First-principles data

compound	space group	system	theory	remark	result	measured
ilmenite-type NaMnCl₃	-	-	r2SCAN+rVV10	-	volume 23 Å³ per atom	volume = 23.36 Å³/atom (diffraction)
ScAuGa	P6₃mc	-	PET-OMat-S (machine-learned potential)	-	elastic constant C44 36.92 GPa; Poisson's ratio (Hill average) 0.315; longitudinal speed of sound in a polycrystal 4.001 km/s; transverse speed of sound in a polycrystal 2.079 km/s; elastic Debye temperature 261.1 K	-
Lu2Th2O7	Fd-3m	-	DFT-r2SCAN	-	electronic permittivity by r2SCAN 4.37	-
TaMnSi	P6̄2m	-	DFT-r2SCAN	-	volume 14 Å³ per atom	-
NaAs₃	R3̄m	-	DFT (LDA)	-	formation energy 0.4 eV per atom	-
RuIrP	F-43m	wavelength: 450, thickness: 10	DFT-PBEsol	-	chroma C* 15; share of sunlight that a flat surface absorbs 28 %; transmittance of daylight through a film 10 nm thick 45 %; width of the hyperbolic range of photon energy 0.00 eV; contrast of the reflectance between polarisations at 450 nm 0 points	-
CsAuCl₆	R3̄m	-	DFT-HSE06	-	theoretical band gap 1.8 eV	-
LaUSe₂	R3̄m	-	DFT-r2SCAN	the magnetic order is undecided	largest atomic moment 2.72 μB; magnetisation 0.34 T; size of the spin polarisation at Fermi level 19 %; lead of parallel spins over the best other order 0.0 meV per magnetic atom	-
Zn3HgS4	P-43m	-	DFT-PBEsol	-	theoretical band gap 1.2 eV	-
KLiO	P6₃/mmc	-	DFT-HSE06	-	net magnetic moment 0.0 μB per atom	-
LiInF₄	Pbcn	-	DFT-r2SCAN	-	net magnetic moment 0.0 μB per atom	-
B2 PdIn	-	-	DFT-PBE	-	theoretical band gap 0.0 eV	band gap = 0 eV (B2, a metal, no gap)
Nb₂VCN₂	P6̄m2	-	MACE-MPA-0 (machine-learned potential)	-	lowest optical phonon at the zone centre (negative if imaginary) 101.7 cm⁻¹	-
ZnCrS2	Pm	-	DFT-r2SCAN	the magnetic order is undecided	largest atomic moment 3.31 μB; magnetisation 0.58 T; size of the spin polarisation at Fermi level 100 %; lead of parallel spins over the best other order 4 meV per magnetic atom	-
inverse perovskite Ti₃InC	-	-	DFT-r2SCAN	-	formation energy -0.7 eV per atom	-
SnGeS2	Pmc21	-	DFT-PBEsol	-	theoretical smallest direct gap 1.150 eV	-